## KPO3 in Pnma
r2SCAN meta-GGA results
cell volume per atom: 16.1 Å³/atom
lab value: volume 17.11 Å³/atom (diffraction)

## alpha-tin, -0.8% [110] uniaxial strain
PET-OMAD-S (machine-learned potential) results
cell volume per atom: 34.7 Å³/atom
lab value: unstrained Sn (Fd-3m): volume 34.19 Å³/atom (diffraction)

## HoReB2 in Pnma
DFT (PBE) results
cell volume per atom: 12.6 Å³/atom

## Li8Au2S5 in I4/m
r2SCAN meta-GGA results
cell volume per atom: 16.7 Å³/atom

## La2Bi3Te3I9 in Cm
HSE06+D3 results
cell volume per atom: 37.4 Å³/atom

## Na2NiF5 in Immm
r2SCAN+U results
cell volume per atom: 12.5 Å³/atom

## Rb2NaLuCl6 in I4/m
DFT (PBE) results
cell volume per atom: 30.3 Å³/atom

## ZrMnAl in Imma
r2SCAN meta-GGA results
cell volume per atom: 17.4 Å³/atom

## Mg2Hg2Al in P3, spin polarisation off
r2SCAN meta-GGA results
cell volume per atom: 20.1 Å³/atom

## dizirconium silicide in I4/mcm
DFT (PBEsol) results
cell volume per atom: 18.8 Å³/atom
lab value: volume 19.39 Å³/atom (diffraction)

## LuAuGe in P63mc, (0001) in-plane biaxial strain of +4.5%
DFT (PBEsol) results
cell volume per atom: 20.6 Å³/atom
lab value: unstrained LuAuGe (P63mc): volume 19.68 Å³/atom (diffraction)

## LiSc2Pd in P4/mmm
DFT (PBE) results
cell volume per atom: 19.5 Å³/atom

## hexagonal ReB2 in P63/mmc
DFT-LDA results
cell volume per atom: 8.8 Å³/atom
lab value: volume 9.08 Å³/atom (diffraction)

## Zr2HfCN2 in P-3m1
r2SCAN meta-GGA results
cell volume per atom: 12.3 Å³/atom

## FeVMoO7 in R-3
r2SCAN+U results
cell volume per atom: 17.5 Å³/atom
lab value: FeVMoO7 (P-1): volume 14.30 Å³/atom (153 K, diffraction)

## GaAl2Sb3 in I-4m2
DFT (PBEsol) results
cell volume per atom: 29.1 Å³/atom

## AuGa8 in I4/mmm
r2SCAN meta-GGA results
cell volume per atom: 17.6 Å³/atom

## InGaN2 in R-3m
GFN1-xTB (tight binding) results
cell volume per atom: 12.6 Å³/atom

## Mg3ZnO4 in Pm-3m
DFT (PBE) results
cell volume per atom: 9.8 Å³/atom

## Cd3Ga12V2O24 in P1
r2SCAN+U results
cell volume per atom: 11.1 Å³/atom

## Bi2ScGaO6 in R3
vdW-DF3-opt2 results
cell volume per atom: 12.9 Å³/atom

## MgGeN2 in R3m, -0.75% biaxial strain in the (0001) plane
DFT (PBE) results
cell volume per atom: 12.3 Å³/atom

## LaMg2Si2 in P4/mmm
DFT (PBE) results
cell volume per atom: 21.7 Å³/atom

## osmium disulfide in P42/mnm
DFT (PBEsol) results
cell volume per atom: 17.1 Å³/atom
lab value: OsS2 (Pa-3): volume 14.79 Å³/atom (diffraction)

## K4Cd6As5 in I4/mmm
r2SCAN meta-GGA results
cell volume per atom: 27.4 Å³/atom

## LaPS in Pnma
DFT (PBE) results
cell volume per atom: 22.9 Å³/atom

## Sr2TeO in P4/mmm
DFT (PBE) results
cell volume per atom: 29.8 Å³/atom

## BaAlGeH in P3m1, +0.8% uniaxial strain along [0001]
SevenNet-0 (machine-learned potential) results
cell volume per atom: 22.2 Å³/atom
lab value: unstrained BaAlGeH (P3m1): volume 21.32 Å³/atom (300 K, diffraction)

## lithium tungstate in I-42d, spin polarisation off
DFT (PBE) results
cell volume per atom: 13.1 Å³/atom
lab value: Li2WO4 (C2/c): volume 10.36 Å³/atom (diffraction)

## CsAgI2 in I-42d
r2SCAN+rVV10 results
cell volume per atom: 40.9 Å³/atom

## SrZnO2 in Pnma
HSE06 hybrid DFT results
cell volume per atom: 13.8 Å³/atom
lab value: volume 13.90 Å³/atom (diffraction)

## LaEuO3 in Pnma
r2SCAN meta-GGA results
cell volume per atom: 16.0 Å³/atom